Simulation summary

| compound | space group | lab value | method | Sommerfeld constant γ from r2SCAN [mJ/(mol K²)] |
|---|---|---|---|---|
| orthorhombic palladium ditelluride | Pnnm, No. 58 | PdTe2 (P-3m1): Sommerfeld coefficient = 6 mJ/(mol K²) (from 0.4 to 3 K, from the normal state's heat capacity, on a single crystal) | r2SCAN with the coupling to phonons | 5.06 |